Crystal & Symmetry & Method & Remark & Formation energy from the elements [eV per atom] & expt. \\
\hline
SnAuLa₂ & Amm2 & r²SCAN & - & -0.88 & - \\
Cs₅AsS₄F₂ & Amm2 & HSEsol & - & -1.54 & - \\
Al₄Hf₃C₆ & R3̄m & r²SCAN & - & -0.61 & - \\
Nb3V3Rh2 & Pmm2 & r²SCAN & - & -0.27 & - \\
Ru₂GdSi₂ & I4/mmm & r²SCAN & - & -0.94 & - \\
Nd₁₀OSe₁₄ & I4₁/acd & revTPSS & - & -2.12 & - \\
YCu2ScO2Se2 & P4mm & r²SCAN & - & -2.09 & - \\
WIn₂N₄ & Pmma & r²SCAN & - & -0.16 & - \\
Zr2Ti2Si3GeTe4 & Cc & HSE & doubtful: it includes the strain energy of another functional's geometry & -0.77 & - \\
PbAl2Si2O8 & P-3 & MS0 & - & -2.83 & - \\
In₃Y₂N₅ & R3m & r²SCAN & - & -0.51 & - \\
SnHgAg₂Se₂S₂ & Fmm2 & r²SCAN+rVV10 & - & -0.27 & - \\
PdNi₂F₆ & P3̄1m & r²SCAN+U & - & -2.00 & - \\
C14H9ClN4O5S & P-1 & r²SCAN+rVV10 & - & -0.11 & - \\
TlTe₂ & C2/m & WC & - & -0.06 & - \\
Al₃ZrC₃ & P6₃/mmc & r²SCAN & - & -0.44 & - \\
Th₂Se₅ & Pbcn & r²SCAN+D4 & - & -1.80 & - \\
EuPO4 & P21/c & optB86b-vdW & - & -2.88 & formation enthalpy -1870 kJ/mol, or -3.231 eV/atom (powder, 298 K, oxide melt solution calorimetry) \\
Ta₃GeC & Cmcm & OFR2 & doubtful: it includes the strain energy of another functional's geometry & -0.55 & - \\
iron trigallide (FeGa₃) & P4₂/mnm & r²SCAN & - & -0.10 & formation enthalpy -99.2 kJ/mol (powder, 298 K, direct synthesis calorimetry) \\
CsRbGeBr2Cl2 & I4mm & PET-MAD-S 1.6 (machine-learned potential) & - & -1.61 & - \\
Al₃Ga₂PtSc₃ & P6̄2m & HSE & doubtful: it includes the strain energy of another functional's geometry & -0.97 & - \\
W₂HfB₃ & Pnma & r²SCAN & - & -0.57 & - \\
RhNiMg₂Sb₂ & Ibam & r²SCAN & - & -0.47 & - \\